compound  symmetry  case  method  remark  result  observed
1T-hafnium ditelluride (HfTe2)  -  -  r2SCAN+rVV10  -  Cp(300 K) 74.1 J/(mol K); mass-specific heat capacity at 300 K 0.171 J/g·K; electronic part of the specific heat 0.3 J/(mol K)  -
Nd3CuGeS7  P63  -  DFT (r2SCAN)  -  S_vib(50 K) 37 J/(mol K); S_vib(100 K) 119 J/(mol K); S_vib(200 K) 264 J/(mol K); S_vib(298 K) 368 J/(mol K); S_vib(600 K) 568 J/(mol K); S_vib(1000 K) 718 J/(mol K)  -
intermetallic La2ZrPt4Ga3  P-4m2  -  DFT (r2SCAN)  -  energy above the ground-state hull 56 meV atom⁻¹; atomisation energy per atom 5.55 eV per atom; DOS(EF) 0.70 per eV per atom; Sommerfeld constant without mass enhancement 16.6 mJ/(mol K²); volumetric mass density 11.12 g cm⁻³; formation energy E_f calculated with spin–orbit coupling (SOC) -1.059 eV per atom  -
rock-salt cesium chloride (CsCl)  -  -  r2SCAN+rVV10  -  S_vib(50 K) 24.8 J/(mol K); S_vib(100 K) 51.4 J/(mol K); S_vib(200 K) 83.6 J/(mol K); S_vib(298 K) 103.0 J/(mol K); S_vib(600 K) 137.6 J/(mol K); S_vib(1000 K) 163.2 J/(mol K)  CsCl (CsCl type, Pm-3m): standard entropy 100 J/(mol K) (298 K)
CsCl-type PdAl  -  -  DFT-PBEsol  -  average linear thermal expansion coefficient at 300 K 13.24 10⁻⁶/K; overall Grueneisen parameter (T = 300 K) 2.480; constant-pressure heat capacity at 300 K 48.02 J/(mol K); absolute entropy at 298.15 K 65.60 J/(mol K)  -
intermetallic Ag12ZnSn3  P4/mmm  -  DFT (r2SCAN)  -  energy above the ground-state hull 42 meV atom⁻¹; atomisation energy per atom 2.82 eV per atom; DOS(EF) 0.30 per eV per atom; Sommerfeld constant without mass enhancement 11.4 mJ/(mol K²); volumetric mass density 9.75 g cm⁻³; formation energy E_f calculated with spin–orbit coupling (SOC) 0.037 eV per atom  -
molybdenum copper sulfide MoCu3S4  P-42m  -  PBEsol+DMFT  -  Sommerfeld parameter γ 17.544 mJ/(mol K²)  -
HfMoGe  Pnma  (001) surface, 8.3 Å film  PBEsol+DMFT  -  Sommerfeld parameter γ 4.260 mJ/(mol K²)  -
titanium tin platinum selenide TiSnPtSe6  P312  3 GPa  PBEsol+DMFT  -  Sommerfeld parameter γ 2.097 mJ/(mol K²)  -
Mg3PtAu  Fmmm  -  DFT (r2SCAN)  -  energy above the ground-state hull 37 meV atom⁻¹; atomisation energy per atom 3.50 eV per atom; DOS(EF) 0.34 per eV per atom; Sommerfeld constant without mass enhancement 4.05 mJ/(mol K²); volumetric mass density 8.36 g cm⁻³; formation energy E_f calculated with spin–orbit coupling (SOC) -0.644 eV per atom  -
AuGe3Te4  Imm2  -  r2SCAN+rVV10  -  energy above the ground-state hull 59 meV atom⁻¹; atomisation energy per atom 3.26 eV per atom; DOS(EF) 0.30 per eV per atom; Sommerfeld constant without mass enhancement 5.68 mJ/(mol K²); volumetric mass density 7.63 g cm⁻³; formation energy E_f calculated with spin–orbit coupling (SOC) -0.003 eV per atom  -
Ni2In3 with 3/8 of the Ni sublattice occupied by Pt and 2/12 of the In sublattice by Pb  -  -  DFT (r2SCAN)  it fails the test of stability  volumetric change from elements to compound -9.62 %; formation enthalpy -0.266 eV/atom; reaction energy for formation from competing phases 0.095 eV/atom  -
iron palladium antimonide FePdSb4  P2_1/c  (010) face, film thickness 6.4 Å  PBEsol+DMFT  -  Sommerfeld parameter γ 15.780 mJ/(mol K²)  -
CrRu4  I4/m  -  PBEsol+DMFT  -  Sommerfeld parameter γ 18.495 mJ/(mol K²)  -
Rh4Ge3As  Pm  -  a learned potential, harmonic, on a structure that the potential relaxed and DFT didn't  -  ω_upper/ω_lower of the lowest phonon gap (MLIP, 1 if none) 1; vibrational zero-point energy calculated with a machine learning force field 33.5 meV atom⁻¹; MLIP vibrational entropy S_vib at 298 K 250.4 J/(mol K)  -
VBSe3  R-3  -  r2SCAN+rVV10  -  energy above the ground-state hull 67 meV atom⁻¹; atomisation energy per atom 4.41 eV per atom; DOS(EF) 0.47 per eV per atom; Sommerfeld constant without mass enhancement 5.60 mJ/(mol K²); volumetric mass density 5.29 g cm⁻³  -
intermetallic CaTi2In4  I4/mmm  -  PBEsol+DMFT  -  Sommerfeld parameter γ 21.392 mJ/(mol K²)  -
wurtzite gallium phosphide (GaP)  P6_3mc  -  DFT (r2SCAN)  -  mean atomic volume Vat (T = 300 K) 20.40 Å³/atom; ρ(300 K) 4.10 g cm⁻³; static-lattice bulk modulus 87 GPa; 0 K bulk modulus 86 GPa; 300 K bulk modulus 85 GPa; Cp(300 K) 43.6 J/(mol K)  GaP (F-43m): volume 20.24 Å³/atom (diffraction), bulk modulus 89.8 GPa (adiabatic, ultrasonic); GaP (cubic, F-43m): density 4.138 g/cm³ (300 K), heat capacity 43.8 J/(mol K)
LuB2C2  P4/mbm  -  r2SCAN, harmonic, at constant volume  -  harmonic heat capacity CV at 298 K (r2SCAN) 71.5 J/(mol K)  -
CePdGa5  P4/mmm  -  DFT (r2SCAN)  -  energy above the ground-state hull 55 meV atom⁻¹; atomisation energy per atom 3.73 eV per atom; DOS(EF) 0.52 per eV per atom; Sommerfeld constant without mass enhancement 8.54 mJ/(mol K²); volumetric mass density 7.45 g cm⁻³  -
intermetallic Y3Ni4Zn2  Amm2  element: Zn  PBEsol, harmonic, at constant volume  -  constant-volume heat capacity at 298 K (PBEsol, harmonic approximation) 216.0 J/(mol K)  -
Y4BiTe2Se  P2/m  -  r2SCAN+rVV10  -  energy above the ground-state hull 46 meV atom⁻¹; atomisation energy per atom 5.02 eV per atom; DOS(EF) 0.43 per eV per atom; Sommerfeld constant without mass enhancement 8.08 mJ/(mol K²); volumetric mass density 6.61 g cm⁻³; formation energy E_f calculated with spin–orbit coupling (SOC) -1.555 eV per atom  -
La3As2O  Pnma  -  r2SCAN+rVV10  -  energy above the ground-state hull 33 meV atom⁻¹; atomisation energy per atom 5.84 eV per atom; DOS(EF) 0.53 per eV per atom; Sommerfeld constant without mass enhancement 7.44 mJ/(mol K²); volumetric mass density 6.24 g cm⁻³  -
niobium vanadium tungsten sulfide NbVW2S8  Pmm2  -  r2SCAN+rVV10  -  energy above the ground-state hull 43 meV atom⁻¹; atomisation energy per atom 5.43 eV per atom; DOS(EF) 0.28 per eV per atom; Sommerfeld constant without mass enhancement 8.0 mJ/(mol K²); volumetric mass density 5.80 g cm⁻³; formation energy E_f calculated with spin–orbit coupling (SOC) -0.990 eV per atom  -
ordered Sc2Te2.5Se0.5  C2/m  -  r2SCAN+rVV10  -  energy above the ground-state hull 90 meV atom⁻¹; atomisation energy per atom 4.65 eV per atom; DOS(EF) 0.17 per eV per atom; Sommerfeld constant without mass enhancement 2.00 mJ/(mol K²); volumetric mass density 5.23 g cm⁻³; formation energy E_f calculated with spin–orbit coupling (SOC) -1.436 eV per atom  -
thallium copper bromide Tl2Cu3Br8  C2/m  -  r2SCAN+rVV10  -  energy above the ground-state hull 92 meV atom⁻¹; atomisation energy per atom 2.72 eV per atom; DOS(EF) 0.39 per eV per atom; Sommerfeld constant without mass enhancement 11.8 mJ/(mol K²); volumetric mass density 5.48 g cm⁻³; formation energy E_f calculated with spin–orbit coupling (SOC) -0.469 eV per atom  -
NbBrCl  P3m1  -  PBEsol+DMFT  -  Sommerfeld parameter γ 3.915 mJ/(mol K²)  -
wurtzite-stannite Cu2MgSiSe4  -  -  DFT (r2SCAN)  -  molar heat capacity at constant volume at 50 K 63.2 J/(mol K); molar heat capacity at constant volume at 100 K 121.6 J/(mol K); molar heat capacity at constant volume at 200 K 168.8 J/(mol K); molar heat capacity at constant volume at 298 K 184.0 J/(mol K); molar heat capacity at constant volume at 600 K 195.2 J/(mol K); molar heat capacity at constant volume at 1000 K 198.4 J/(mol K)  -
Ti2InO  P63/mmc  -  PBEsol+DMFT  -  Sommerfeld parameter γ 9.668 mJ/(mol K²)  -
CoN  F-43m  +2% biaxial strain in the (110) plane  PBEsol+DMFT  -  Sommerfeld parameter γ 5.290 mJ/(mol K²)  -
erbium silicide Er5Si3  P6_3/mcm  -  DFT (r2SCAN)  -  energy above the ground-state hull 0.0 meV atom⁻¹; DOS(EF) 0.47 per eV per atom; Sommerfeld constant without mass enhancement 8.88 mJ/(mol K²); volumetric mass density 8.12 g cm⁻³  density 8.267 g/cm³ (X-ray)
intermetallic PdAu4Ag3  I4/mmm  biaxial ε∥ = +2.4%, (001) plane  PBEsol+DMFT  -  Sommerfeld parameter γ 5.352 mJ/(mol K²)  -